Formula; Space group; System; measured; Theory; Remark; Result
La2Y3Pd2; C2/m; -; -; DFT (r2SCAN); -; single-crystal elastic constant C46 0.7 GPa
Mn5BeB2; I4/mcm; double counting: fixed, bands: r2scan, kelvin: 600; -; r²SCAN+DMFT at 600 K with a fixed double counting; -; magnetic-ion contribution to the states at the poorer edge of the DMFT gap (0 if there is no gap or a wide band sets it) 0.00 %
Sn3S5; C2/m; -; -; r²SCAN+rVV10; -; "theoretical density 4.41 g/cm³; energy above the convex hull of competing phases 19 meV per atom; E_coh 3.73 eV atom⁻¹"
LaPd2Ge2; I4/mmm; -; electron–phonon coupling constant 0.45 (polycrystal, by McMillan's formula, McMillan formula from Tc and calorimetric Debye temperature); DFT (r2SCAN); -; "plasma frequency 5.2 eV; rms Fermi velocity √⟨v_F²⟩ 0.62 ×10⁶ m/s; density of states at the Fermi level for both spins 0.51 per eV per atom; dimensionless electron–phonon coupling (EPC) strength λ 0.67; transport e-ph coupling strength (λ_tr) 0.70; phonon energy at which the cumulative transport electron-phonon coupling reaches half its total 8.1 meV"
lanthanum fluoride; P63/mmc; -; LaF3 (P-3c1): optical gap 10.1 eV (295 K, synchrotron VUV absorption edge); DFT (r2SCAN); -; calculated E_gap 6.8 eV
AgNi5; Pmmm; same cell size and shape as AgCu5; -; HSEsol; -; "electronic density of states near the Fermi level (within about 0.2 eV) 0.298 states/eV per atom; electron spin polarization in an energy window around E_F -24.95 %; maximum site-projected spin moment 0.940 Bohr magnetons"
PtGeSi; P21/c; -; -; DFT (r2SCAN); -; "unscreened Drude plasma energy 5.02 eV; smallest eigenvalue of the unscreened plasma frequency tensor 3.86 eV; lowest plasmon energy 18.11 eV; quasi-static Q_LSPR (−ε_1/ε_2) at 633 nm 0.10; solar-weighted absorptance of an optically thick sample 41 %; luminous transmittance of a 10 nm thick film 36 %"
BaPd; P63/mmc; -; -; hybrid DFT (HSE06); -; formation energy per atom -0.7 eV atom⁻¹
AgCu8; P-31m; -; -; GFN1-xTB (tight binding); -; volume 14 Å³ per atom
BaAgAs2; Cmcm; -; -; r²SCAN+rVV10; -; "average Bader volume per Ba atom 26.7 Å^3; average Bader volume per Ag atom 20.2 Å^3; average Bader volume per As atom 26.4 Å^3"
W on top of GaN(10-10); -; -; W on GaN: Schottky barrier for electrons 0.8 eV; r²SCAN with HSE06 band edges; this method failed its lab check; "n-SBH 0.87 eV; p-SBH 2.28 eV"
MgTiF6; Fm-3m; -; -; DFT (r2SCAN); -; bulk modulus K 86 GPa
a-Al0.82Zr0.13Ta0.05O1.615; -; -; -; r²SCAN with HSE06's shift; a learned potential made the glass; "calculated E_Tauc 5.38 eV; RI at 633 nm 1.795"
(110)-oriented YMgCu4 surface; F-43m; -; -; DFT (r2SCAN); -; surface energy σ 1.6 J m-2
Ca4Bi6O13; Amm2; -; -; hybrid DFT (HSE06); -; "high-frequency dielectric constant 4.72; refractive index 2.17; birefringence Δn 0.196; sub-gap reflectivity R 0.137; optical polarizability 49.5 Å³ per formula unit"
HgSeCl; P-1; -; -; r²SCAN+rVV10; -; "electron m* at 6° relative to the a axis 0.19 m₀; electron effective mass at 13° from [01−1] 0.28 m₀; electron effective mass at 27° from [1−1−1] 0.44 m₀"
BaCu6As2; P4/mmm; -; -; DFT (r2SCAN); -; "single-crystal elastic constant C11 154 GPa; single-crystal elastic constant C12 15.4 GPa; single-crystal elastic constant C13 60.8 GPa; single-crystal elastic constant C33 105 GPa; single-crystal elastic constant C44 38.7 GPa; single-crystal elastic constant C66 6.9 GPa"
ordered Ga0.25Al0.75P0.5As0.5; Cmm2; -; -; optB88-vdW; -; calculated E_gap 1.4 eV
Tl3U3SnS8; R-3m; -; -; r²SCAN+rVV10; -; magnetization M 0.5 μB per atom
ordered Cd0.5Hg0.5Se0.25Te0.5S0.25; Cm; -; -; Stillinger-Weber (force field); -; volume 30 Å³ per atom
InAl5PSb5; P3m1; same cell size and shape as InGa5PSb5; -; PET-OMat-S (machine-learned potential); -; bulk modulus K 49 GPa
Fm-3m NaCl(110) on I4/mmm Bi2O2Se(103); -; -; -; r²SCAN+rVV10 with HSE06 band edges; -; "valence band step from Bi2O2Se to NaCl -2.82 eV; conduction band step from Bi2O2Se to NaCl 2.92 eV"
Pd8ReSe15; P1; -; -; r²SCAN+rVV10; -; formation energy per atom -0.2 eV atom⁻¹
thulium trihydride; P-3c1; -; -; hybrid DFT (HSE06); -; "undoped Seebeck coefficient at 300 K 26 uV/K; undoped Seebeck coefficient at 600 K 20 uV/K; undoped Seebeck coefficient at 900 K 17 uV/K"
Ti2MnPdSb2; R3m; -; -; r²SCAN + SOC; -; "orbital moment per Pd atom (M ∥ c) 0.004 Bohr magnetons; local orbital moment on Pd for spin quantisation along the a axis 0.001 Bohr magnetons"
LiTeO2Br; P21/m; -; -; r²SCAN+rVV10; -; "hole eff. mass (b direction) 0.89 m₀; hole eff. mass (14° from c) 0.96 m₀; hole mass 14° off the bc-plane normal 2.5 m₀"
CdCl2-type nickel chloride; R-3m; -; -; r²SCAN+U+rVV10; -; average spin moment m_s per Ni site including the moments it induces 2 Bohr magnetons
Sc2RuZn2; I4/mmm; -; -; DFT (r2SCAN); -; "plasma energy 4.59 eV; RMS Fermi velocity 6.95 ×10⁵ m/s; figure of merit ρ_0λ 17.8 ×10⁻¹⁶ Ω m²; ω_p,min 3.88 eV; ω_p,max 5.74 eV; ρ × λ (best axis) 10.8 ×10⁻¹⁶ Ω m²"
SNF3; Pnma; at 2 GPa; -; rev-vdW-DF2; -; m_e* 0.81 m₀
InGeF7; P21; -; -; DFT (r2SCAN); signs depend on the cell's orientation; "piezoelectric constant e14 0.07 C/m2; piezoelectric constant e16 -0.31 C/m2; piezoelectric constant e21 0.06 C/m2; piezoelectric constant e22 0.02 C/m2; piezoelectric constant e23 0.08 C/m2; piezoelectric constant e25 0.00 C/m2"
Ta8VGa2; C2/m; -; -; DFT (r2SCAN); -; "Re(ε) at 633 nm 0.25; ε_2 at 633 nm 26"
Mg2MnPd8; C2/m; -; -; DFT (r2SCAN); -; "size of the Mn NMR quadrupolar coupling C_Q 4.11 MHz; highest Mn NQR frequency 1.19 MHz"